Computed values

* LaNbO4 (space group I41/a), N on O's site, in the growth that favours it most: r²SCAN with HSE06 band edges (remark: further charges may be stable) formation energy with Fermi level at valence band top (charge +3) -2.60 eV, formation energy with Fermi level at valence band top (charge +2) -1.26 eV, formation energy with Fermi level at valence band top (charge +1) 0.70 eV, formation energy with Fermi level at valence band top (charge 0) 2.55 eV, formation energy with Fermi level at valence band top (charge -1) 4.66 eV
* K2GeVF6 (space group P-1): r²SCAN+U energy above hull 187 meV/atom, density 3.44 g/cm³
* rhombohedral Mg2Pt3Ga2 (space group R-3m): r2SCAN nearest neighbours (Pt–Ga) 2.53 Å, nearest neighbours (Mg–Pt) 2.76 Å
* tetragonal NaO (space group P42/mnm): PET-MAD-S 1.6+D3(BJ) (machine-learned potential) (remark: doubtful: it relaxed to a cell whose proportions differ from the given one's by over 8%) volume 14 Å³/atom; vs experimental value: NaO (P-62m): volume = 12.48 Å³/atom (diffraction)
* tuite (Ca3(PO4)2), substitutional lithium impurity at the calcium site (LiCa), 6c site (0, 0, 0.2), most favorable growth conditions for this defect: r²SCAN with HSE06 band edges (remark: further charges may be stable) formation energy with Fermi level at valence band top (charge 0) 1.64 eV, formation energy with Fermi level at valence band top (charge -1) 2.94 eV
* orthorhombic NiSbSe (space group Pmn21): r2SCAN field gradient Vzz (Ni) 2.02 ×10²¹ V/m², field gradient's asymmetry (Ni) 0.33, quadrupole coupling size (Ni) 7.90 MHz, highest NQR line (Ni) 4.02 MHz, field gradient Vzz (Sb) 28.4 ×10²¹ V/m², field gradient's asymmetry (Sb) 0.16
* Ge(SeO3)2 (space group P2_1/c, monoclinic), Tb incorporated on the Ge sublattice: r²SCAN with HSE06 band edges (remark: 4f levels left out) transition level above valence band (0/-1) 1.33 eV, transition level below conduction band (0/-1) 4.50 eV
* chalcopyrite CuGaTe2 (space group I-42d): r²SCAN with spin–orbit coupling (remark: The undoped crystal's own electrons and holes change the coefficient by 10 μV/K or more up to 10¹⁹ per cm³ at 900 K, and the second set's often at heavier doping and lower temperature too. Those values hang on the gap, and on giving electrons and holes the same relaxation time. r2SCAN usually makes a gap too narrow. HSE06 gives these bands a gap of 1.18 eV) undoped Seebeck coefficient (600 K) -258 μV/K, undoped Seebeck coefficient (900 K) -152 μV/K